Computed values

According to r2SCAN, 2H-silicon carbide (remark: without LO-TO splitting) has a highest phonon wavenumber at q = 0 (without LO–TO splitting) of 846 cm-1. Measurements on SiC (3-layer polytype, F-43m) find a highest zone-centre phonon of 795 cm⁻¹ (Raman).